DFT results

Compound	Symmetry	Case	measured	Theory	Remark	Result
(311) Fe$_2$Pd surface	Fd$\bar{3}$m	-	-	r2SCAN meta-GGA	-	workfunction 4.29 eV
SrCd$_2$Sn$_2$	P2$_1$/m	-	-	r2SCAN meta-GGA	-	volumetric mass density 6.463 g/cm³; avg. NN distance r$_{NN}$ 2.982 angstrom; lattice parameter a 4.871 angstrom; b 4.773 angstrom; lattice parameter c 12.16 angstrom; conventional unit cell angle β 91.28 °
Ti$_2$Co$_3$Al	P4/mmm	-	-	TM	-	computed band gap 0.00 eV
LaGaI$_4$	C2/m	-	-	r2SCAN+rVV10	-	volume per atom 42.8 Å^3/atom
RuSi$_{0.5}$Sc$_{0.5}$	Pm$\bar{3}$m	random mixed crystal	-	r2SCAN meta-GGA	-	heat of mixing -98.6 meV/atom; regular-solution interaction parameter -0.789 eV per shared site; volumetric mass density 8.05 g/cm³; volume expansion relative to Vegard's rule -0.3 %
Li$_4$Ca$_3$Si$_2$N$_6$	C2/m	-	-	HSE06 hybrid DFT	-	lattice thermal conductivity along the most conductive direction at 300 K from the Boltzmann transport equation with HSE06 5.01 W/(m·K)
TiVMo$_2$N$_4$	P$\bar{6}$m2	-	-	r2SCAN meta-GGA	-	lattice parameter a 2.815 angstrom; lattice parameter c 11.08 angstrom; volumetric mass density 7.575 g/cm³; avg. NN distance r$_{NN}$ 2.111 angstrom; minimum atomic pair distance r$_{min}$ 2.063 angstrom
cubic diamond (carbon)	-	Al$_\text{C}$–Si$_\text{C}$	-	HSE06 hybrid DFT	-	total magnetisation (charge state +1) 0 μB; total magnetisation (charge state 0) 1 μB; total magnetisation (charge state -1) 0 μB; total magnetisation (charge state -3) 0 μB
calcium zirconium borate	R$\bar{3}$	-	-	rev-vdW-DF2	-	volumetric mass density 3.63 g/cm³; energy above the convex hull of competing phases 11 meV/atom
Sr$_3$Ca$_{12}$Zn	P4/mmm	-	-	r2SCAN meta-GGA	-	electron occupation of the 3d subshell per zinc atom 10; Zn 3d-band center vs. E$_F$ (occupied states) -6.77 eV
Mg4Pt15Al	P4/mmm	-	-	r2SCAN meta-GGA	-	optical reflectivity R at 450 nm 66 %; optical reflectivity R at 550 nm 65 %; optical reflectivity R at 633 nm 61 %; optical reflectivity R at 650 nm 61 %
Rh(110)/Te(10$\bar{1}$0) interface	-	-	-	r2SCAN+rVV10	-	smallest cross-interface atomic separation 2.50 angstrom; interfacial dipole energy 0.09 eV
Ca$_2$CdP$_2$	Cmc2$_1$	-	-	r2SCAN meta-GGA	-	elastic constant C$_{11}$ 129 GPa; elastic constant C$_{12}$ 35.3 GPa; elastic constant C$_{13}$ 30.5 GPa; elastic constant C$_{22}$ 97.0 GPa; elastic constant C$_{23}$ 36.1 GPa; elastic constant C$_{33}$ 65.9 GPa
Cr(N2H5)2(SO4)2	P-1	-	-	r2SCAN+rVV10	-	elastic constant C$_{24}$ -5.7 GPa; elastic constant C$_{25}$ 3.9 GPa; elastic constant C$_{26}$ 0.5 GPa; elastic constant C$_{34}$ -7.3 GPa; elastic constant C$_{35}$ -4.6 GPa; elastic constant C$_{36}$ -3.1 GPa
C$_8$H$_4$N$_4$O$_2$Pb	C222$_1$	CB electrons	-	r2SCAN + SOC	The electrons are so heavy that they may hop rather than move in bands, which the calculation assumes	(PF/τ)_max (300 K) 3.4 ×10¹⁰ W/(m K² s); (PF/τ)_max (600 K) 3.0 ×10¹⁰ W/(m K² s); (PF/τ)_max (900 K) 2.7 ×10¹⁰ W/(m K² s)
AlAs$_{0.375}$Sb$_{0.625}$/Hg$_{0.3125}$Zn$_{0.6875}$Se$_{0.3125}$Te$_{0.6875}$ heterojunction grown on ZnTe(110)	-	-	-	HSE06 + SOC	this method failed a lab check: barrier for electrons	E$_c$(second layer) - E$_c$(first layer) -0.607 eV
cesium nonachlorodithallate(III)	R$\bar{3}$c	-	-	r2SCAN+rVV10	-	shortest Tl–Cl distance 2.51 angstrom; shortest Cs–Cl distance 3.61 angstrom
ordered Ga$_{0.5}$Al$_{0.5}$P$_{0.25}$As$_{0.75}$	Fmm2	(001) biaxial strain, ε = -1.5%	-	DFT (PBEsol)	-	static dielectric constant 12.8
YIr$_4$B$_4$	P4$_2$/n	-	-	r2SCAN + SOC	The undoped crystal's own electrons and holes change the coefficient by 10 μV/K or more up to 10²¹ per cm³ at 300 K, up to 10²¹ at 600 K and up to 10²¹ at 900 K, and the second set's often at heavier doping and lower temperature too. Those values hang on the overlap, and on giving electrons and holes the same relaxation time. r2SCAN can close a real gap. HSE06 gives these bands no gap	intrinsic S at T = 300 K (DOS scattering model) 1 μV/K; intrinsic S at T = 600 K (DOS scattering model) 1 μV/K; intrinsic S at T = 900 K (DOS scattering model) -2 μV/K
Sr$_6$Rh$_5$O$_{15}$	R32	V$_\text{O}^{0}$	-	r2SCAN meta-GGA	-	change in net magnetic moment per vacancy 2 μB
BaNb$_4$O$_6$(001)/LaN(100) interface	-	-	-	r2SCAN+rVV10	-	smallest cross-interface atomic separation 2.22 angstrom; interfacial dipole energy 0.66 eV
ScHf$_7$Zr$_2$	Cmmm	-	-	r2SCAN meta-GGA	-	DOS(E$_F$) (with SOC) 0.88 per eV per atom; cohesive energy with SOC 5.68 eV per atom
calcium pyroniobate	P2$_1$	-	formation enthalpy -3346 kJ/mol (298.15 K)	r2SCAN meta-GGA	-	ΔE$_f$ -3.20 eV per atom
hexagonal caesium cadmium chloride	P6$_3$/mmc	-	density 3.96 g/cm³ (single crystal, measured density)	r2SCAN+rVV10	-	formation energy relative to the convex hull 0.0 meV/atom; E$_{coh}$ 3.07 eV per atom; volumetric mass density 4.04 g/cm³